Table 3. Atomic electron affinity of some elements
Element	EA (eV)
V	0.53
Sn	1.11